DFT results

| Formula | Symmetry | System | Theory | Remark | Result | observed |
|---|---|---|---|---|---|---|
| TiNb3Ir4 | P4/mmm | - | PBEsol+SOC | - | a-axis resistivity at 300 K 27 μΩ cm; resistivity parallel to c at 300 K 49 μΩ cm | - |
| TlAgHg2Si2O2F12 | #1 | - | HSEsol | - | calculated band gap 1.88 eV | - |
| BaSi2O2N2 | #60 | Vac_Ba defect, growth conditions giving the lowest defect formation energy | r2SCAN with HSE06 band edges | further charges may be stable | formation energy with the Fermi level at midgap 2.29 eV | - |
| K4ScNp3O12 | C2/m | - | r2SCAN+U | - | E_f -2.92 eV/atom | - |
| BiSb11 | #8 | - | r2SCAN+rVV10 | - | average net Bader charge per Bi atom 0.17 e; average net Bader charge per Sb atom -0.02 e | - |
| K4MnBr6 | R-3c | - | r2SCAN+U+rVV10 | - | dE_g/dP 107 meV/GPa; calculated volume deformation potential of the band gap aV -1.99 eV; calculated dE_g^dir/d ln V 1.06 eV; fractional change in magnetic moment per fractional change in volume 0.01; bulk modulus 18.6 GPa | - |
| Ge30Si30Se40 glass | - | - | r2SCAN+rVV10 | a learned potential made the glass | harmonic cV at 100 K 0.227 kJ/(kg K); harmonic cV at 150 K 0.289 kJ/(kg K); harmonic cV at 200 K 0.326 kJ/(kg K); harmonic cV at 250 K 0.349 kJ/(kg K); harmonic cV at 300 K 0.363 kJ/(kg K); harmonic cV at 400 K 0.379 kJ/(kg K) | - |
| AlPSe3S | #1 | - | HSE06 | - | calculated smallest direct gap 2.67 eV; calculated SOC-corrected band gap 2.33 eV | - |
| Li4(OH)3Br | #11 | electron transport | r2SCAN+SOC | - | (S²σ/τ)_max at T = 300 K 3.1 ×10¹⁰ W/(m K² s); (S²σ/τ)_max at T = 600 K 8.5 ×10¹⁰ W/(m K² s); (S²σ/τ)_max at T = 900 K 15 ×10¹⁰ W/(m K² s) | - |
| Ti2MoCo | P4/mmm | - | r²SCAN | - | ωp 5.41 eV; root mean square (RMS) electron velocity on the Fermi surface 4.89 ×10⁵ m/s; λ × ρ0 8.91 ×10⁻¹⁶ Ω m²; lowest free-carrier plasma energy 4.82 eV; largest principal plasma frequency 6.43 eV; ρ × λ (best axis) 6.70 ×10⁻¹⁶ Ω m² | - |
| Zn2P2Se6 | #12 | - | HSE06 | - | calculated monolayer energy gap 2.44 eV | - |
| Pb2AlTaO6 | Fm-3m | - | SevenNet-0 (machine-learned potential) | - | Hill shear modulus 81.31 GPa; polycrystalline Young's modulus (Hill) 211.2 GPa; elastic modulus C11 258.4 GPa; elastic modulus C12 133.4 GPa; elastic modulus C44 96.99 GPa; Poisson's ratio (Voigt–Reuss–Hill average) 0.299 | - |
| Cu2PtS4 | Imma | - | r²SCAN | - | ρλ product along the least favorable axis 49.7 ×10⁻¹⁶ Ω m² | - |
| KTl2AsCl6 | #148 | - | r2SCAN+rVV10 | - | occupied As 4s band centre relative to the VBM -8.91 eV; 4p-projected electron count per As site in the occupied bands 2.2; 3p-projected electron count per Cl site in the occupied bands 5.4; occupied Cl 3p band centre relative to the VBM -1.99 eV | - |
| A15 Fe | #223 | (001) biaxial strain, ε = +1.2% | PBEsol+DMFT | - | max. long-lived d moment (PM state) 1.949 μB; highest instantaneous on-site magnetic moment of the d electrons 2.458 μB | - |
| NdTbCl3 | #12 | - | r2SCAN+rVV10 | 4f levels left out | energy above the convex hull 2 meV/atom; density 5.04 g cm⁻³ | - |
| anatase TiO2 | I41/amd | vacancy of O next to interstitial H | HSE06 | the atom fills the vacancy | trap level Et − Ev (+/3+) 3.17 eV; trap depth Ec − Et (+/3+) 0.48 eV | - |
| Pd3RhTe6 | R3 | - | r²SCAN | - | ε2 at 3 eV excluding the intraband (Drude) term 10; ε2 at 5 eV excluding the intraband (Drude) term 4.3 | - |
| MoRhP | #62 | - | r²SCAN | - | intraband plasma frequency Ωp 2.4 eV; rms Fermi velocity 0.30 ×10⁶ m/s; total DOS at the Fermi level (both spins) 0.33 per eV per atom; electron–phonon mass-enhancement parameter λ 0.30; λtr 0.30; phonon energy ħω where cumulative λtr(ω) reaches λtr/2 21 meV | - |
| ZnSc2S4 | #227 | geometry: r2SCAN | r2SCAN0 | - | calculated band gap 2.51 eV | optical gap 2.1 eV (at 300 K, by optical measurement) |
| HoCrO4Br | #12 | - | r²SCAN | 4f levels left out | calculated smallest direct gap 0.76 eV | - |
| Na2CrTi2Se6 | P-1 | - | r²SCAN | - | energy above the convex hull 9 meV/atom; atomization energy per atom 4.01 eV/atom; density 4.48 g cm⁻³ | - |
| MgCo2O4 | #160 | - | r2SCAN, Reuss's bound at 300 K | - | BR (300 K, r2SCAN) 190.6 GPa | - |
| SnSi5 | #12 | - | r²SCAN | - | lattice parameter along the a axis 17.41 Å; b-axis length 3.971 Å; c 7.951 Å; density 3.216 g cm⁻³; nearest-neighbor distance averaged over all atoms 2.388 Å; β (conventional cell) 103.2 degrees | - |
| MgZnO2 | #33 | - | G0W0@r2SCAN | - | calculated direct–fundamental quasiparticle gap difference (G₀W₀, electron–hole interaction neglected) 0.00 eV | - |
| Hf3MoZn2 | #65 | (021) surface plane | r²SCAN | - | surface energy γ 2.05 J m-2 | - |
| SrCoSi | #129 | (100) surface plane, 9.7-Å-thick slab | r2SCAN+rVV10 | - | average DOS within approximately ±0.2 eV of the Fermi level 0.800 states/eV per atom | - |
| MgHgTe2 | #122 | La_Hg defect | HSE06 | - | trap level Et − Ev (0/+) 1.62 eV; trap depth Ec − Et (0/+) 0.01 eV | - |
| BaZnO2 | P3121 | interstitial O | r2SCAN with HSE06 band edges | - | trap level Et − Ev (-/0) 1.49 eV; trap depth Ec − Et (-/0) 2.45 eV; trap level Et − Ev (2-/-) 1.83 eV; trap depth Ec − Et (2-/-) 2.11 eV | - |
| Sr2NF | R3m | - | r²SCAN | - | electric field gradient (EFG) Vzz at nitrogen nuclei 0.55 ×10²¹ V/m²; ηQ(N) 0.00; abs(CQ) for N 0.272 MHz; highest nuclear quadrupole resonance frequency of nitrogen 0.204 MHz; electric field gradient (EFG) Vzz at fluorine nuclei -1.03 ×10²¹ V/m²; ηQ(F) 0.00 | - |
| Mg5Si2O8F2 | #14 | - | r²SCAN | - | rate of change of the top mode's frequency with pressure 5.4 cm-1/GPa; Grüneisen constant of the highest-frequency vibration 0.68; minimum phonon Gruneisen parameter with a low-frequency cutoff of 50 cm-1 0.01; elastic bulk modulus 124 GPa | - |
| MgLa2CoCd | #123 | - | r²SCAN | - | cell volume per atom 27.3 Å³ per atom | - |